{"compound": "C12H12CrO6", "space_group": "R3, #146", "method": "r2SCAN+rVV10", "G [GPa]": 6.8, "modulus of elasticity in tension [GPa]": 17.4, "Poisson's ratio ν": 0.29, "theoretical density [g cm⁻³]": 1.72, "B [GPa]": 13.6, "universal anisotropic index": 0.72}
{"compound": "LaSn2", "space_group": "Cmmm", "method": "r2SCAN meta-GGA", "G [GPa]": 28, "modulus of elasticity in tension [GPa]": 70}
{"compound": "Mg3Ge2O5(OH)4", "space_group": "P31m, #157", "method": "r2SCAN meta-GGA", "G [GPa]": 28, "modulus of elasticity in tension [GPa]": 73}
{"compound": "BaZrAs", "space_group": "P4/nmm, #129", "method": "r2SCAN+rVV10", "G [GPa]": 14.6, "modulus of elasticity in tension [GPa]": 37.1, "Poisson's ratio ν": 0.27, "theoretical density [g cm⁻³]": 5.16, "B [GPa]": 20.8, "universal anisotropic index": 3.8}
{"compound": "C15 ThIr2", "method": "r2SCAN meta-GGA", "G [GPa]": 81, "modulus of elasticity in tension [GPa]": 215}
{"compound": "CrV2O6", "space_group": "P-1, #2", "method": "r2SCAN+U", "G [GPa]": 42.4, "modulus of elasticity in tension [GPa]": 108, "Poisson's ratio ν": 0.28, "theoretical density [g cm⁻³]": 3.60, "B [GPa]": 79.3, "universal anisotropic index": 0.59}
{"compound": "As2SeS2", "space_group": "P21/c", "method": "r2SCAN+rVV10", "G [GPa]": 15.4, "modulus of elasticity in tension [GPa]": 36.7, "Poisson's ratio ν": 0.19, "theoretical density [g cm⁻³]": 4.04, "B [GPa]": 16.1, "universal anisotropic index": 2.2}
{"compound": "Rh2SnBi", "space_group": "Pmc21, #26", "method": "r2SCAN meta-GGA", "G [GPa]": 53.9, "modulus of elasticity in tension [GPa]": 142, "Poisson's ratio ν": 0.32, "theoretical density [g cm⁻³]": 11.3, "B [GPa]": 123, "universal anisotropic index": 0.92}
{"compound": "ZnAl", "space_group": "R-3m, #166", "method": "r2SCAN meta-GGA", "G [GPa]": 34, "modulus of elasticity in tension [GPa]": 90}
{"compound": "CaNiSi2O6", "space_group": "C2/c", "method": "r2SCAN+U", "G [GPa]": 70, "modulus of elasticity in tension [GPa]": 176}
{"compound": "Y8Sn5P", "space_group": "I-4, #82", "method": "r2SCAN meta-GGA", "G [GPa]": 33.7, "modulus of elasticity in tension [GPa]": 86.2, "Poisson's ratio ν": 0.28, "theoretical density [g cm⁻³]": 5.74, "B [GPa]": 64.3, "universal anisotropic index": 0.46}
{"compound": "Zn2V4O9", "space_group": "P-1, #2", "method": "r2SCAN+U", "G [GPa]": 80, "modulus of elasticity in tension [GPa]": 213}
{"compound": "CeNi2", "space_group": "Fd-3m, #227", "method": "r2SCAN meta-GGA", "G [GPa]": 44.1, "modulus of elasticity in tension [GPa]": 119, "Poisson's ratio ν": 0.35, "theoretical density [g cm⁻³]": 9.47, "B [GPa]": 134, "universal anisotropic index": 0.12}
{"compound": "CuSeS", "space_group": "Pmn21, #31", "method": "r2SCAN meta-GGA", "G [GPa]": 30.1, "modulus of elasticity in tension [GPa]": 80.0, "Poisson's ratio ν": 0.33, "theoretical density [g cm⁻³]": 5.39, "B [GPa]": 77.0, "universal anisotropic index": 0.83}
{"compound": "Ti7Ru6Os3Sb4", "space_group": "R3m, #160", "method": "r2SCAN meta-GGA", "G [GPa]": 104, "modulus of elasticity in tension [GPa]": 268}
{"compound": "ThPa3C4", "space_group": "Cmmm, #65", "method": "GGA-PBEsol", "G [GPa]": 82, "modulus of elasticity in tension [GPa]": 212}
{"compound": "Zr3Co2NiAl3", "space_group": "P-62m, #189", "method": "r2SCAN meta-GGA", "G [GPa]": 73.0, "modulus of elasticity in tension [GPa]": 187, "Poisson's ratio ν": 0.28, "theoretical density [g cm⁻³]": 6.23, "B [GPa]": 143, "universal anisotropic index": 1.3}
{"compound": "MAB phase Mn2AlB2", "method": "r2SCAN meta-GGA", "G [GPa]": 140, "modulus of elasticity in tension [GPa]": 314, "expt.": "shear modulus 102 GPa (with 9 to 12 vol% of impurity phases, at 300 K, by resonant ultrasound spectroscopy, on a polycrystal), Young's modulus 243 GPa (with 9 to 12 vol% of impurity phases, at 300 K, by resonant ultrasound spectroscopy, on a polycrystal)"}
{"compound": "Y2Ir3Cu", "space_group": "R-3m, #166", "method": "r2SCAN meta-GGA", "G [GPa]": 69.3, "modulus of elasticity in tension [GPa]": 185, "Poisson's ratio ν": 0.33, "theoretical density [g cm⁻³]": 13, "B [GPa]": 182, "universal anisotropic index": 0.29}
{"compound": "LaMg6In2", "space_group": "P4/mmm, #123", "method": "r2SCAN meta-GGA", "G [GPa]": 26.9, "modulus of elasticity in tension [GPa]": 67.4, "Poisson's ratio ν": 0.25, "theoretical density [g cm⁻³]": 3.80, "B [GPa]": 45.4, "universal anisotropic index": 0.92}
{"compound": "YPdPt4Al2", "space_group": "I4/mmm, #139", "method": "r2SCAN meta-GGA", "G [GPa]": 76.1, "modulus of elasticity in tension [GPa]": 200, "Poisson's ratio ν": 0.32, "theoretical density [g cm⁻³]": 13.5, "B [GPa]": 181, "universal anisotropic index": 0.12}
{"compound": "Br-sodalite Na4Al3Si3O12Br", "method": "r2SCAN meta-GGA", "G [GPa]": 30.5, "modulus of elasticity in tension [GPa]": 78.2, "Poisson's ratio ν": 0.28, "theoretical density [g cm⁻³]": 2.47, "B [GPa]": 59.5, "universal anisotropic index": 0.17}
{"compound": "GaO", "space_group": "Aea2, #41", "method": "r2SCAN meta-GGA", "G [GPa]": 49, "modulus of elasticity in tension [GPa]": 126}
{"compound": "LiBaSrBiSe", "space_group": "P4/nmm, #129", "method": "r2SCAN meta-GGA", "G [GPa]": 23, "modulus of elasticity in tension [GPa]": 56}
{"compound": "LuZnGe2", "space_group": "P4/mmm, #123", "method": "r2SCAN meta-GGA", "G [GPa]": 32, "modulus of elasticity in tension [GPa]": 86}
{"compound": "RhPSe", "space_group": "P21/c", "method": "r2SCAN meta-GGA", "G [GPa]": 87.6, "modulus of elasticity in tension [GPa]": 219, "Poisson's ratio ν": 0.25, "theoretical density [g cm⁻³]": 6.91, "B [GPa]": 146, "universal anisotropic index": 0.54, "expt.": "RhPSe (pyrite type, P213): density 7.26 g/cm³ (298 K, ordered, X-ray density)"}
{"compound": "Fe2MoAl", "space_group": "Fm-3m, #225", "method": "r2SCAN meta-GGA", "G [GPa]": 93, "modulus of elasticity in tension [GPa]": 234}
{"compound": "NiAg2Zn5", "space_group": "I4/mmm, #139", "method": "r2SCAN meta-GGA", "G [GPa]": 33.7, "modulus of elasticity in tension [GPa]": 92.2, "Poisson's ratio ν": 0.37, "theoretical density [g cm⁻³]": 8.86, "B [GPa]": 117, "universal anisotropic index": 5.0}
{"compound": "Mg3Zr2S5", "space_group": "P63/mmc, #194", "method": "r2SCAN meta-GGA", "G [GPa]": 68, "modulus of elasticity in tension [GPa]": 167}
{"compound": "CuTi2Se4", "space_group": "Fd-3m, #227", "method": "r2SCAN meta-GGA", "G [GPa]": 31.6, "modulus of elasticity in tension [GPa]": 84.1, "Poisson's ratio ν": 0.33, "theoretical density [g cm⁻³]": 5.42, "B [GPa]": 82.1, "universal anisotropic index": 0.13}
{"compound": "C6H16BrN", "space_group": "P21, #4", "method": "r2SCAN+rVV10", "G [GPa]": 5.0, "modulus of elasticity in tension [GPa]": 13.2, "Poisson's ratio ν": 0.30, "theoretical density [g cm⁻³]": 1.44, "B [GPa]": 11.2, "universal anisotropic index": 0.41}
{"compound": "Cs2(N3)Br", "space_group": "P4/mbm, #127", "method": "r2SCAN+rVV10", "G [GPa]": 10.1, "modulus of elasticity in tension [GPa]": 25.8, "Poisson's ratio ν": 0.28, "theoretical density [g cm⁻³]": 4.02, "B [GPa]": 19.4, "universal anisotropic index": 0.03}